{"formula": "rock salt strontium selenide (SrSe)", "xc": "PET-OMAD-S (machine-learned potential)", "orientation-averaged linear thermal expansion coefficient αL(300 K) [ppm/K]": 18.03, "mode-averaged Grüneisen parameter at T = 300 K": 1.670, "heat capacity at constant pressure (300 K) [J/(mol K)]": 49.86, "S_298.15 [J/(mol K)]": 82.30}
{"formula": "rock salt strontium telluride (SrTe)", "sg": "#225", "xc": "PET-OMAD-S (machine-learned potential)", "orientation-averaged linear thermal expansion coefficient αL(300 K) [ppm/K]": 14.09, "mode-averaged Grüneisen parameter at T = 300 K": 1.236, "heat capacity at constant pressure (300 K) [J/(mol K)]": 49.72, "S_298.15 [J/(mol K)]": 92.12}
{"formula": "rock salt zirconium carbide (ZrC)", "sg": "#225", "xc": "PET-OMAD-S (machine-learned potential)", "orientation-averaged linear thermal expansion coefficient αL(300 K) [ppm/K]": 4.380, "mode-averaged Grüneisen parameter at T = 300 K": 1.215, "heat capacity at constant pressure (300 K) [J/(mol K)]": 38.22, "S_298.15 [J/(mol K)]": 34.44, "observed": "linear thermal expansion coefficient 6.7 10⁻⁶/K (face-centred cubic, 293 to 873 K), heat capacity 38 J/(mol K), standard entropy 33.32 J/(mol K) (298 K)"}
{"formula": "rock salt sodium fluoride (NaF)", "xc": "PET-OMAD-S (machine-learned potential)", "orientation-averaged linear thermal expansion coefficient αL(300 K) [ppm/K]": 35.09, "mode-averaged Grüneisen parameter at T = 300 K": 1.626, "heat capacity at constant pressure (300 K) [J/(mol K)]": 47.72, "S_298.15 [J/(mol K)]": 52.40, "observed": "linear thermal expansion coefficient 34.2 10⁻⁶/K (295 K, compiled room-temperature measurements), Grüneisen parameter 1.57 (expansion), heat capacity 46.85 J/(mol K) (298 K), standard entropy 51.21 J/(mol K) (298 K)"}